Computed values

[HSE06] MoWN2 (space group P-6m2, no. 187), 1/1 superlattice: electronic density of states near the Fermi level (within about 0.4 eV) = 0.450 states/eV per atom
[r2SCAN with HSE06 band edges] CaCuP (space group P63/mmc, no. 194), P self-interstitial (P_i) (remark: further charges may be stable): (0/-) acceptor level above the valence band = 0.01 eV, (0/-) acceptor level below the conduction band = 0.40 eV
[r2SCAN] Sc2Zn15In2 (space group R-3m): E_f = -0.17 eV/atom
[LDA] SnSSe (space group P63mc, no. 186), isolated sheet, 1 monolayer: energy of cleavage = 0.21 J/m2
[r2SCAN] FePd2Zn (space group P4/mmm, no. 123): mean interband ε″ (800–2500 nm) = 25
[r2SCAN] Hf5Co2Au (space group I4/mcm, no. 140): average volume per atom = 18.3 Å3/atom
[HSE06 + SOC] CuAuAl2Te4 (space group I-4, no. 82): a-axis electrical conductivity per relaxation time σ/τ of the undoped material at 900 K = 0.00017 ×10¹⁸ per Ω m s, σc/τ (undoped, 900 K) = 0.00016 ×10¹⁸ per Ω m s
[rVV10] C9H7As3 (space group P-1): cell length a = 4.152 angstrom, lattice parameter b = 9.609 angstrom, c lattice constant = 13.46 angstrom, crystallographic density Dx = 2.185 g/cm³, average nearest-neighbor distance = 1.266 angstrom
[PBEsol] MgIn2Se4 (magnesium indium selenide) (space group I-42m, no. 121): frequency of the lowest Γ-point optical mode (negative values denote imaginary frequencies) = 62.53 1/cm, directionally averaged lattice thermal conductivity κL at room temperature = 4.524 W/m-K, 300 K lattice thermal conductivity (LTC) transverse to the c axis = 5.061 W/m-K, κL along the c axis at room temperature = 3.448 W/m-K, isotopically pure lattice thermal conductivity κ_pure at room temperature, averaged over x, y and z = 4.592 W/m-K
[r2SCAN with HSE06 band edges] CuMg2GaSe4 (space group I-42m, no. 121), Zn-on-Cu substitution (Zn_Cu) (remark: further charges may be stable): unpaired electron count at charge +1 = 0.00, unpaired electron count at charge 0 = 1
[r2SCAN+rVV10] CsCe2CuSeS3 (space group Cmcm): occupied Cu 3d band center relative to the valence band maximum = -2.47 eV, Se 4p orbital occupancy per atom = 4.7, occupied Se 4p band center relative to the valence band maximum = -2.97 eV, S 3p orbital occupancy per atom = 4.8, occupied S 3p band center relative to the valence band maximum = -3.52 eV
[r2SCAN+rVV10] NbMoS4 (space group Pm): energy above hull (E_hull) = 13 meV atom⁻¹, E_coh = 5.28 eV/atom, crystallographic density Dx = 4.70 g/cm³
[r2SCAN+rVV10] Ca2SbBr (space group C2/c, no. 15): mean Ca Bader volume = 15.4 Å3, mean Sb Bader volume = 52.4 Å3, mean Br Bader volume = 40.9 Å3
[r2SCAN+rVV10] TiS (titanium monosulfide) (space group P-6m2, no. 187), (11-22) surface plane: electron work function = 3.13 eV
[PBE0] alpha-Al2O3 (space group R-3c), Mg on Al's site next to a vacancy of Al (remark: Mg_Al–v_Al(+1) can rearrange into a lower defect; the host may rearrange around Mg_Al–v_Al(+1); Mg_Al–v_Al can rearrange into a lower defect; v_Al(+2) can rearrange into a lower defect; the host may rearrange around v_Al(+2); v_Al can rearrange into a lower defect): pair binding energy (Mg_Al[-] + v_Al[2+] -> (Mg_Al-v_Al)[+], positive if bound) = 1.02 eV
[r2SCAN] IrGa2 (space group Pnma, no. 62): volume-normalized absorption cross section of a small nanosphere in water (400–700 nm) = 9.3 μm²/μm³, volume-normalized absorption cross section of a small nanosphere in water (700–1350 nm) = 5.0 μm²/μm³
[r2SCAN] ScIrCuSi2 (space group I-4m2, no. 119): hyperbolic window width = 0.00 eV, mean interband ε″ (800–2500 nm) = 39
[r2SCAN] Pt4AuZn (space group P4/mmm, no. 123): average volume per atom = 15.3 Å3/atom
[rev-vdW-DF2] Mg2In2SeS4 (space group P-3m1, no. 164): E_f = -0.96 eV/atom
[r2SCAN+rVV10] C6H4ClIO2S (space group P21/c): average volume per atom = 13.7 Å3/atom; vs experimental value: volume 14.19 Å³/atom (93 K, diffraction)
[r2SCAN] Ca2ZrSi4O12 (space group P21/m, no. 11), evaluated at temperature T = 300 K: cubic anharmonic force as a percentage of the harmonic force at classical thermal displacements = 13, percent 4-phonon contribution to τ⁻¹ of heat-carrying phonons = 16, percentage contribution of tunneling to thermal conductivity = 38
[r2SCAN] TiNb5C5 (space group Cm, no. 8): E_f = -0.77 eV/atom
[r2SCAN with HSE06 band edges] cubic strontium titanate (space group Pm-3m, no. 221), H at an interstitial site (H_i), at the chemical potential limit most favorable to the defect (remark: The perfect crystal gains by a distortion that a defect or a carrier set off in another calculation, so it is probably unstable at 0 K, and these numbers are for the undistorted form): E_f(q = +1, EF = E_VBM) = -1.30 eV, E_f(q = 0, EF = E_VBM) = 2.04 eV
[r2SCAN] NaAlTi3O8 (space group Cm): crystallographic density Dx = 3.82 g/cm³, formation energy with respect to competing phases = 3 meV atom⁻¹, E_coh = 6.37 eV/atom
[r2SCAN+rVV10] Sr5P8 (space group C2/m, no. 12), evaluated at temperature T = 300 K: intragranular κ_lat along the a axis (grain size 100 nm) = 1.9 W/m-K, lattice thermal conductivity along the b axis within a single 100 nm grain = 1.8 W/m-K, grain-interior phonon thermal conductivity parallel to c at 100 nm grain size = 2.2 W/m-K
[TM] Ru2Mn (space group P-3m1, no. 164), cell parameters taken from Fe2Mn: electronic density of states near the Fermi level (within about 0.2 eV) = 1.235 states/eV per atom, mean carrier speed at the Fermi energy = 3.545 10⁵ m/s, spin polarisation of the electronic states near the Fermi level = 32.79 %, max. atomic spin moment ms = 1.660 Bohr magnetons
[r2SCAN+rVV10] BaO (barium oxide) (space group P63/mmc, no. 194): energy above hull (E_hull) = 69 meV atom⁻¹, E_coh = 5.30 eV/atom, crystallographic density Dx = 5.19 g/cm³; vs experimental value: BaO (Fm-3m): cohesive energy 983 kJ/mol (298 K, standard enthalpy of atomisation); BaO (cubic, Fm-3m): density 5.992 g/cm³ (single crystal, 298 K)
[r2SCAN] La2Co14B (space group P42/mnm, no. 136): volume magnetization μ0M = 1.17 T, P(EF) = -56 %; vs experimental value: saturation magnetisation 0.74 T (powder, 300 K)
[r2SCAN] AgAu2Zn5 (space group I4/mmm, no. 139): E_f = -0.11 eV/atom
[SevenNet-l3i5 (machine-learned potential)] Cd7PbS7Se (space group R3m, no. 160): E_f = -0.61 eV/atom
[r2SCAN] Ti2In2N (space group R-3m, no. 166): percentage lattice strain Δa/a at 1% volume dilatation = 0.45, percent change in lattice parameter c per 1% change in volume = 0.10
[r2SCAN] Y3Mg3Ni2 (space group C2/m, no. 12): mean Bader charge on yttrium atoms = 1.27 e, mean Bader charge on magnesium atoms = 0.13 e, mean Bader charge on nickel atoms = -2.09 e